First-principles data

| Formula | Space group | Method | Result | experimental value |
|---|---|---|---|---|
| Nb₂CrRu | P4/mmm, #123 | r2SCAN | shear elastic modulus 93.8 GPa; Young's modulus of elasticity 249 GPa; Poisson's coefficient ν 0.33; D_calc 9.26 g cm⁻³; hydrostatic bulk modulus 237 GPa; universal anisotropy 0.69 | - |
| pyrochlore Eu₂Mo₂O₇ | - | r2SCAN | shear elastic modulus 82.1 GPa; Young's modulus of elasticity 212 GPa | - |
| C₁₂H₁₁IN₂S | Cc, #9 | r2SCAN+rVV10 | shear elastic modulus 4.4 GPa; Young's modulus of elasticity 11.7 GPa; Poisson's coefficient ν 0.33; D_calc 1.88 g cm⁻³; hydrostatic bulk modulus 11.3 GPa; universal anisotropy 5.1 | - |
| Ca₃RhAl₃Si₂ | P6̄2m, #189 | r2SCAN | shear elastic modulus 45.9 GPa; Young's modulus of elasticity 115 GPa; Poisson's coefficient ν 0.25; D_calc 3.35 g cm⁻³; hydrostatic bulk modulus 76.0 GPa; universal anisotropy 0.57 | - |
| Ir2CuSn4 | R-3m | r2SCAN | shear elastic modulus 39.7 GPa; Young's modulus of elasticity 107 GPa; Poisson's coefficient ν 0.35; D_calc 10.8 g cm⁻³; hydrostatic bulk modulus 115 GPa; universal anisotropy 0.40 | - |
| C₉H₁₁NO₅ | P2₁, #4 | r2SCAN+rVV10 | shear elastic modulus 7.1 GPa; Young's modulus of elasticity 18.4 GPa; Poisson's coefficient ν 0.30; D_calc 1.61 g cm⁻³; hydrostatic bulk modulus 14.8 GPa; universal anisotropy 1.1 | - |
| Rh₅SnSi | P4/mmm, #123 | r2SCAN | shear elastic modulus 81.9 GPa; Young's modulus of elasticity 219 GPa; Poisson's coefficient ν 0.34; D_calc 10.6 g cm⁻³; hydrostatic bulk modulus 221 GPa; universal anisotropy 0.25 | - |
| AgCuAl₂Se₄ | I4̄2m, #121 | r2SCAN | shear elastic modulus 23 GPa; Young's modulus of elasticity 63 GPa | - |
| TaPd5Al2 | I4/mmm | r2SCAN | shear elastic modulus 74.6 GPa; Young's modulus of elasticity 199 GPa; Poisson's coefficient ν 0.33; D_calc 10.8 g cm⁻³; hydrostatic bulk modulus 197 GPa; universal anisotropy 1.0 | - |
| C16 Zr₂Ni | - | r2SCAN+rVV10 | shear elastic modulus 19 GPa; Young's modulus of elasticity 54 GPa | Zr2Ni (I4/mcm): Young's modulus = 76.82 GPa (polycrystal, film, nanoindentation) |
| TaNbP2 | Imm2 | r2SCAN | shear elastic modulus 122 GPa; Young's modulus of elasticity 306 GPa; Poisson's coefficient ν 0.25; D_calc 8.80 g cm⁻³; hydrostatic bulk modulus 203 GPa; universal anisotropy 0.34 | - |
| Be2Sn2As3P | C2 | r2SCAN | shear elastic modulus 48.6 GPa; Young's modulus of elasticity 119 GPa; Poisson's coefficient ν 0.22; D_calc 4.91 g cm⁻³; hydrostatic bulk modulus 70.5 GPa; universal anisotropy 0.35 | - |
| Ag₂Ga₂Te₃S | C2, #5 | r2SCAN+rVV10 | shear elastic modulus 17 GPa; Young's modulus of elasticity 46 GPa | - |
| NbAlB₄ | P6/mmm, #191 | PBEsol | shear elastic modulus 180 GPa; Young's modulus of elasticity 429 GPa | - |
| Ba₆Ti₃Te₂O₁₈ | R3̄m, #166 | r2SCAN | shear elastic modulus 80 GPa; Young's modulus of elasticity 201 GPa | - |
| indium monosulfide | Pnnm, #58 | r2SCAN | shear elastic modulus 19 GPa; Young's modulus of elasticity 47 GPa | - |
| YIr₃B₂ | P6/mmm, #191 | r2SCAN | shear elastic modulus 134 GPa; Young's modulus of elasticity 343 GPa; Poisson's coefficient ν 0.28; D_calc 14.2 g cm⁻³; hydrostatic bulk modulus 263 GPa; universal anisotropy 0.46 | - |
| Y₄NS₃ | Cmmm, #65 | r2SCAN | shear elastic modulus 69.8 GPa; Young's modulus of elasticity 172 GPa; Poisson's coefficient ν 0.23; D_calc 4.94 g cm⁻³; hydrostatic bulk modulus 106 GPa; universal anisotropy 0.57 | - |
| Ta5CrRu4 | P4/mmm | r2SCAN | shear elastic modulus 98.6 GPa; Young's modulus of elasticity 262 GPa; Poisson's coefficient ν 0.33; D_calc 14.5 g cm⁻³; hydrostatic bulk modulus 257 GPa; universal anisotropy 0.28 | - |
| Zr3AsP2 | P63/mmc | r2SCAN | shear elastic modulus 77.8 GPa; Young's modulus of elasticity 196 GPa; Poisson's coefficient ν 0.26; D_calc 5.93 g cm⁻³; hydrostatic bulk modulus 137 GPa; universal anisotropy 0.54 | - |
| Nb₄GaSnC₂ | P6̄m2, #187 | r2SCAN | shear elastic modulus 95.4 GPa; Young's modulus of elasticity 243 GPa; Poisson's coefficient ν 0.27; D_calc 8.00 g cm⁻³; hydrostatic bulk modulus 178 GPa; universal anisotropy 0.32 | - |
| (O₂)Bi₂F₆ | Cmce, #64 | r2SCAN+rVV10 | shear elastic modulus 18.4 GPa; Young's modulus of elasticity 44.0 GPa; Poisson's coefficient ν 0.20; D_calc 6.20 g cm⁻³; hydrostatic bulk modulus 18.4 GPa; universal anisotropy 3.3 | - |
| ZrPt₅Cu₂ | I4/mmm, #139 | r2SCAN | shear elastic modulus 80.3 GPa; Young's modulus of elasticity 215 GPa; Poisson's coefficient ν 0.34; D_calc 16.7 g cm⁻³; hydrostatic bulk modulus 223 GPa; universal anisotropy 1.3 | - |
| Sb8Te9 | R-3m | r2SCAN+D4 | shear elastic modulus 19 GPa; Young's modulus of elasticity 48 GPa | - |
| Ba8Sr6Ni | R-3 | r2SCAN | shear elastic modulus 5.2 GPa; Young's modulus of elasticity 13.3 GPa; Poisson's coefficient ν 0.29; D_calc 3.16 g cm⁻³; hydrostatic bulk modulus 10.4 GPa; universal anisotropy 5.2 | - |
| MgSn(BO₃)₂ | R3̄, #148 | r2SCAN | shear elastic modulus 90.9 GPa; Young's modulus of elasticity 228 GPa; Poisson's coefficient ν 0.25; D_calc 4.51 g cm⁻³; hydrostatic bulk modulus 148 GPa; universal anisotropy 0.70 | - |
| Cu₂BeSnTe₄ | I4̄, #82 | r2SCAN+rVV10 | shear elastic modulus 27.5 GPa; Young's modulus of elasticity 71.0 GPa; Poisson's coefficient ν 0.29; D_calc 5.96 g cm⁻³; hydrostatic bulk modulus 56.6 GPa; universal anisotropy 0.63 | - |
| FeSb2Se4 | C2/m | r2SCAN+rVV10 | shear elastic modulus 11.4 GPa; Young's modulus of elasticity 30.5 GPa; Poisson's coefficient ν 0.33; D_calc 5.76 g cm⁻³; hydrostatic bulk modulus 26.9 GPa; universal anisotropy 17 | - |
| Sc2Zr2Co2In5 | P2/m | r2SCAN | shear elastic modulus 48.8 GPa; Young's modulus of elasticity 123 GPa; Poisson's coefficient ν 0.26; D_calc 7.16 g cm⁻³; hydrostatic bulk modulus 85.6 GPa; universal anisotropy 0.34 | - |
| HfVGe | I4/mmm, #139 | PBEsol | shear elastic modulus 78 GPa; Young's modulus of elasticity 203 GPa | - |
| Zr7MoN8 | Fm-3m | r2SCAN+rVV10 | shear elastic modulus 164 GPa; Young's modulus of elasticity 409 GPa | - |
| Sr2MnAlTe5 | Cmc21 | r2SCAN+rVV10 | shear elastic modulus 13.4 GPa; Young's modulus of elasticity 34.3 GPa; Poisson's coefficient ν 0.28; D_calc 5.18 g cm⁻³; hydrostatic bulk modulus 23.6 GPa; universal anisotropy 1.4 | - |